Calculated properties

BaFe2Nb2O12Pb3 in P42nm
functional: a switching path (energies and Berry phases in r²SCAN+U)
ideal switching field: 2.6 MV/cm

Sr5Ca4Mg2 intermetallic in Pbam
functional: r²SCAN
energy above hull: 47 meV/atom
cohesive energy: 1.88 eV/atom
density: 2.15 g/cm³

defect chalcopyrite CdGa2S4
functional: HSE06
volume: 23.1 Å³/atom
experiment: volume = 22.37 Å³/atom (diffraction)

cesium titanium fluoride (CsTiF4) in P4/nmm
functional: r²SCAN+U
energy above hull: 0.0 meV/atom
density: 4.12 g/cm³

PtS2SeSnTe in P1
functional: HSE06+D3(BJ)
calculated band gap: 0.65 eV

calcium yttrium cobalt oxide (Ca9Y3Co4O24) in P1
functional: r²SCAN+U
magnetisation: 0.21 T

tetragonal LaOCl(001) on tetragonal Dy2O2Te(103)
functional: r²SCAN+rVV10
work of separation: 0.778 J/m²
shortest distance across: 2.77 Å
interface dipole: 0.436 eV

johachidolite (AlB3CaO7), (1 1 0) facet, a half-occupied layer of BO termination above O
functional: r²SCAN
outer atoms move out from slab middle (O): -0.93 Å
outer atoms move out from slab middle (B): -0.10 Å

CaMg2PBi in P3m1
functional: PET-OMAD-S+D3(BJ) (machine-learned potential)
energy of formation: -0.73 eV/atom

Ba2Cd2As3 in C2/m
functional: r²SCAN + spin-orbit coupling
remark: The undoped crystal's own electrons and holes change the coefficient by 10 μV/K or more up to 10¹⁹ per cm³ at 600 K and up to 10¹⁹ at 900 K, and the second set's often at heavier doping and lower temperature too. Those values, of which some even have their sign reversed, hang on the gap, and on giving electrons and holes the same relaxation time. r2SCAN usually makes a gap too narrow. HSE06 gives these bands a gap of 0.65 eV
undoped Seebeck coefficient (300 K): -86 μV/K
undoped Seebeck coefficient (600 K): -38 μV/K
undoped Seebeck coefficient (900 K): -25 μV/K

AgC3O2N4H3 in P-1
functional: r²SCAN+rVV10
elastic constant (C24): 3.3 GPa
elastic constant (C25): -6.7 GPa
elastic constant (C26): -7.9 GPa
elastic constant (C34): 5.1 GPa
elastic constant (C35): 3.2 GPa
elastic constant (C36): -4.9 GPa

Y2Zn3In intermetallic in Fmmm
functional: r²SCAN
field gradient Vzz (In): 9.34 ×10²¹ V/m²
field gradient's asymmetry (In): 0.05
quadrupole coupling size (In): 174 MHz
highest NQR line (In): 29.1 MHz

CsMgSbCl6 in P312
functional: HSE06
calculated least direct gap: 4.44 eV
calculated band gap with spin-orbit coupling: 4.09 eV
calculated least direct gap with spin-orbit coupling: 4.10 eV

LaMg6Zn4 intermetallic in P-6m2
functional: r²SCAN
volume: 20.5 Å³/atom

MnPd5 in P-62m
functional: HSE06
remark: not the ground state
lowest optical phonon at the zone centre (negative if imaginary): 90.81 cm⁻¹

vanadium molybdenum oxide (V3MoO6) in R3
functional: r²SCAN+U
mean electron mass: 4.90 m_e

β-As2Te3
functional: rev-vdW-DF2
volume: 28.1 Å³/atom
experiment: As2Te3 (C2/m): volume = 28.25 Å³/atom (diffraction)

AsFO4V in C2/m
functional: r²SCAN+U+rVV10
density: 3.74 g/cm³

Al2AsCd4N8P in Pm
functional: r²SCAN
remark: doubtful
hole mass (harmonic mean over directions): 1.421 m_e

zinc tantalum nitride (ZnTa2N4) in Fd-3m
functional: r²SCAN
shear modulus: 128 GPa
Young's modulus: 322 GPa
Poisson ratio: 0.26
density: 9.66 g/cm³
hydrostatic bulk modulus: 223 GPa
universal anisotropy index: 0.26

BaPSb2 in C2/m
functional: r²SCAN+rVV10
shear modulus: 19.7 GPa
Young's modulus: 50.2 GPa
Poisson ratio: 0.27
density: 5.35 g/cm³
hydrostatic bulk modulus: 36.6 GPa
universal anisotropy index: 0.87

ordered Zr0.5Ti0.5Si in P21/m
functional: HSE06
remark: doubtful: it includes the strain energy of another functional's geometry
energy of formation: -0.89 eV/atom

beta-Ga2O3, Be_Ga-N_O complex
functional: r²SCAN
remark: Be_Ga–N_O(+1) is lower with its parts further apart
transition level above valence band (+1/-1): 1.08 eV

iron indium fluoride (FeInF6) in R-3
functional: r²SCAN+U
electron density of states mass: 20 m_e
effective density of conduction states at 300 K: 2.2e+21 per cm³
distance to the next conduction band of its spin: 0.00 eV
hole mass: 2.0 m_e
hole density of states mass: 3.8 m_e
effective density of valence states at 300 K: 1.8e+20 per cm³

C18H20Cu2I2N2O4S2 in P-1
functional: r²SCAN+rVV10
nearest neighbours (H–C): 1.09 Å
nearest neighbours (C–O): 1.21 Å
nearest neighbours (C–C): 1.39 Å
nearest neighbours (N–C): 1.39 Å
nearest neighbours (C–S): 1.80 Å
nearest neighbours (Cu–S): 2.26 Å

mercury beryllium sulfide (HgBeS2) in I-42d
functional: r²SCAN+rVV10
volume: 19.0 Å³/atom

RhCu11 intermetallic in C2/m
functional: r²SCAN
elastic constant (C46): 23.3 GPa

lanthanum iridium telluride (La6Ir3Te) in P21/m
functional: r²SCAN
electrons per atom (filled shells, La 5d): 2.1
band centre from the Fermi level (filled shells, La 5d): -2.35 eV
electrons per atom (filled shells, La 4f): 0.2
band centre from the Fermi level (filled shells, La 4f): -2.39 eV
electrons per atom (filled shells, Ir 5d): 8.0
band centre from the Fermi level (filled shells, Ir 5d): -2.76 eV

lead chromium plutonium oxide (PbCrPuO6) in P-31c
functional: r²SCAN+U
site moments (Cr): 2.29 μB
site moments (Pu): 1.64 μB
site moments (O): -0.12 μB

Ni3PtAl4 intermetallic in Pmmm
functional: PET-OMat-S (machine-learned potential)
lowest optical phonon at the zone centre (negative if imaginary): 53.70 cm⁻¹

amorphous Ge–As–Se (22 at.% Ge, 44 at.% As and 34 at.% Se)
functional: r²SCAN with HSE06's shift
remark: a learned potential made the glass
refractive index at 1550 nm: 3.295

ordered Mg0.75Zn0.25Se in Amm2, -2% isotropic strain within the (010) plane
functional: PBEsol
lowest optical phonon at the zone centre (negative if imaginary): 15.99 cm⁻¹
mean electronic relative permittivity: 5.065
long-wavelength refractive index (mean over directions): 2.251